Calculated properties

## Cs4Sb2I3Cl9 (P4/nmm)
HSEsol results
theoretical band-gap energy: 0.77 eV

## Ba2ReTcO6 (Fm-3m)
r2SCAN results
theoretical band-gap energy: 0.70 eV

## CsPrZnTe3 (Cmcm)
HSE06 results
remark: 4f levels left out
theoretical band-gap energy: 2.06 eV
experimental value: band gap = 2.12 eV (orthorhombic, approximate)

## Cs2PbZnF6 (Fm-3m)
HSE06 results
theoretical band-gap energy: 5.78 eV

## NbB4 (C2/m)
PBE results
theoretical band-gap energy: 0.00 eV

## LiMgP (F-43m), keeping the LiMgAs lattice
LDA results
theoretical band-gap energy: 1.47 eV
experimental value: unstrained LiMgP (F-43m): band gap = 2.43 eV (optical)

## SrAlSiH (P3m1), -1.5% equibiaxial strain in (0001)
PBEsol results
theoretical band-gap energy: 0.51 eV
experimental value: unstrained SrAlSiH (P3m1): optical gap = 0.63 eV (at an unstated temperature, by optical absorption)

## SrCrU2N5 (Immm)
r2SCAN results
theoretical band-gap energy: 0.19 eV